Simulation summary

With r2SCAN meta-GGA, we obtain for As₃LuZr₂ [P6₃/mmc] a calculated E_g of 0.0 eV. With r2SCAN meta-GGA, we obtain for chalcopyrite BCuSe₂ [I4̄2d] a high-frequency dielectric constant of 8.85, an ionic contribution to the dielectric constant of 1.06, an optical refractive index of 2.97, a birefringence magnitude of 0.025, a reflectance in the transparent region below the gap of 0.247 and an electronic polarizability of 11.7 Å³ per formula unit. With HSE06 hybrid DFT, we obtain for MnO₄Rb₃ [C2] a calculated direct band gap of 3.81 eV. With r2SCAN meta-GGA, we obtain for Er₂Rh₃Si [R3̄m] an Er 5d partial density of states at the Fermi level per eV per Er atom of 0.40, a Rh 4d partial density of states at the Fermi level per eV per Rh atom of 0.39 and a Si 3p partial density of states at the Fermi level per eV per Si atom of 0.41. With r2SCAN + spin-orbit coupling, we obtain for CSbV₂ [R3̄m] an orbital moment μ_L of V for spins parallel to the c axis of -0.010 μB, an orbital moment μ_L of Sb for spins parallel to the c axis of -0.003 μB, a m_orb(V) for M ∥ a of -0.011 μB and a m_orb(Sb) for M ∥ a of -0.001 μB. With r2SCAN meta-GGA, we obtain for Au₃BiSn₂ [P2₁/m] a density of states at the Fermi level with spin-orbit coupling of 0.43 per eV per atom. Calculations on hP12-B₂W [P6₃/mmc] with r2SCAN meta-GGA yield a mean atomic volume V_at (T = 300 K) of 9.22 A^3/atom, a ρ(300 K) of 12.33 g/cm3 and a bulk modulus without zero-point or thermal effects of 334 GPa. Experiment gives it a volume of 8.91 Å³/atom (diffraction) and a bulk modulus of 349 GPa (powder, ultrasonic). Experiment gives B2W (hexagonal) a density of 12.75 g/cm³. Calculations on AgLa₄Zn₃ [P4/mmm] with r2SCAN meta-GGA yield a stiffness matrix element C11 of 70.7 GPa, a stiffness matrix element C12 of 40.4 GPa, a stiffness matrix element C13 of 41.5 GPa, a stiffness matrix element C33 of 66.7 GPa, a stiffness matrix element C44 of 31.9 GPa and a stiffness matrix element C66 of 33.2 GPa. Calculations on AgLaOS [P4/nmm] with r2SCAN shifted to the HSE06 gap yield a n_∞ of 2.46, a high-frequency dielectric constant of 6.04, a refractive index n (λ = 589 nm) of 2.62, a double refraction at long wavelengths of 0.006, a Δn at 589 nm of 0.007 and a photon energy hν at the 1 per micron onset of direct absorption of 2.42 eV. With r2SCAN + spin-orbit coupling, we obtain for negative charge carriers (e⁻) in BH₆N₂Na [P2₁/c] a Seebeck coefficient at 600 K and a carrier concentration of 1e+18 cm⁻³ of -687 uV/K, a Seebeck coefficient at 600 K and a carrier concentration of 1e+19 cm⁻³ of -489 uV/K, a Seebeck coefficient at 600 K and a carrier concentration of 1e+20 cm⁻³ of -294 uV/K and a Seebeck coefficient at 600 K and a carrier concentration of 1e+21 cm⁻³ of -116 uV/K. Calculations on a (100) slab of AlF₅Tl₂ [P4/mmm] with r2SCAN+rVV10 (remark: may be polar) yield an E_surf of 0.8 J/m^2. With r2SCAN+rVV10, we obtain for AsGeSe₂Th₄ [P2/m] a principal component of the electric field gradient at the germanium site of 1.13 ×10²¹ V/m², an EFG asymmetry parameter η at the Ge site of 0.49, a magnitude of the Ge quadrupole coupling constant of 5.37 MHz, a highest nuclear quadrupole resonance frequency of germanium of 0.878 MHz, a principal component of the electric field gradient at the arsenic site of 1.26 ×10²¹ V/m² and an EFG asymmetry parameter η at the As site of 0.60. Calculations on PdSc₄Zn₃ [P4/mmm] with r2SCAN meta-GGA yield a real part of the dielectric function at 633 nm of -2.2 and an optical dielectric constant (imaginary part, 633 nm) of 13. Calculations on GeTaTi [I4/mmm] with HSE06 hybrid DFT yield a second-order elastic constant C33 of 349.2 GPa, a second-order elastic constant C44 of 51.99 GPa, a polycrystalline Poisson's ratio ν (Hill average) of 0.318, a longitudinal wave velocity of the polycrystalline aggregate of 5.207 km/s, an aggregate shear-wave velocity V_S of 2.688 km/s and a θ_D^el of 354.9 K. Calculations on Au6Ga2Sb [C2/m] with r2SCAN meta-GGA yield a bandwidth of hyperbolic dispersion of 0.00 eV and an absorptive part ε_2 of the interband dielectric function averaged from 800 to 2500 nm of 69. Calculations on P3̄m1 BaMg₂As₂ (0001) covered by Pm3̄m NbRh₃ (110) with r2SCAN+rVV10 (remark: this method failed a lab check: work of separation) yield an interface separation energy of 2.73 J/m^2. With r2SCAN meta-GGA, we obtain for Na5Au10Ga16 [P63/m] a volume of 18 A^3/atom. Measurements on it find a volume of 18.51 Å³/atom (293 K, diffraction). Calculations on the neutral phosphorus vacancy in hexagonal GaP (P-rich conditions) with r2SCAN meta-GGA yield an energy of formation of 4.0 eV. With HSE06 hybrid DFT, we obtain for a (102) slab of C₄N₄PtZn [P4₂/mcm] (terminated by N (out of CN) over C (out of CN) and CN, from the bulk band edges) a CBM depth below vacuum of 2.7 eV. With r2SCAN meta-GGA, we obtain for GaNa₂Pt₃ [R3̄m] a principal component of the electric field gradient at the sodium site of -0.17 ×10²¹ V/m², an EFG asymmetry parameter η at the Na site of 0.00, a magnitude of the Na quadrupole coupling constant of 0.425 MHz, a highest nuclear quadrupole resonance frequency of sodium of 0.212 MHz, a principal component of the electric field gradient at the gallium site of -10.5 ×10²¹ V/m² and an EFG asymmetry parameter η at the Ga site of 0.00. Calculations on wolframite-type GaNbO₄ with DFT (PBEsol) yield a formation energy of -2.4 eV atom⁻¹. Calculations on Cu₂LaNiZn [Imm2] with r2SCAN meta-GGA yield an average QTAIM charge of La of 1.47 e, an average QTAIM charge of Ni of -0.64 e, an average QTAIM charge of Cu of -0.39 e and an average QTAIM charge of Zn of -0.04 e. With r2SCAN shifted to the HSE06 gap, we obtain for Ca3P14 [P21/c] a n_c(589 nm) of 3.12, a refractive index n along [010] at λ = 589 nm of 3.14 and a refractive index n at 589 nm for polarisation normal to (100) of 3.26. Calculations on InMoN₂ [R3̄m] with PET-OMAD-S (machine-learned potential) (remark: without LO-TO splitting) yield a highest-frequency Γ mode without LO–TO splitting of 526 cm^-1. Calculations on BrCl₅Cs₂Sn [I4mm] with DFT (PBEsol) yield a lowest optical phonon frequency at Γ (imaginary shown as negative) of 41.53 cm^-1. Calculations on MnNBr [Pmmn] with r2SCAN+rVV10 yield a formation energy of -0.6 eV atom⁻¹. Calculations on a (010) slab of Pb₅SSe₂Te₂ [C2/m] (8.8 Å slab) with WC yield a CBM depth below vacuum of 3.5 eV. Calculations on AlF₄SSc [P4/mmm] with r2SCAN meta-GGA yield a formation energy of -3.5 eV atom⁻¹. With r2SCAN meta-GGA, we obtain for Ag₃AlZn₂ [P4/mmm] a shortest Ag–Zn bond length of 2.71 angstrom and a shortest Ag–Al bond length of 2.74 angstrom. Calculations on O₃SeSr [P2₁/m] with r2SCAN meta-GGA yield a volume of 15 A^3/atom. When O3SeSr (P21/m) is measured, the volume is 15.29 Å³/atom (295 K, diffraction). Calculations on CuGa₁₀La₂ [I4/mmm] with r2SCAN meta-GGA yield a nearest-neighbour Ga–Ga distance of 2.45 angstrom, a shortest Cu–Ga bond length of 2.55 angstrom and a shortest La–Ga bond length of 3.30 angstrom. With HSE06 hybrid DFT, we obtain for As₃BiLa₄Mg₄O₂ [Amm2] a formation energy of -1.6 eV atom⁻¹.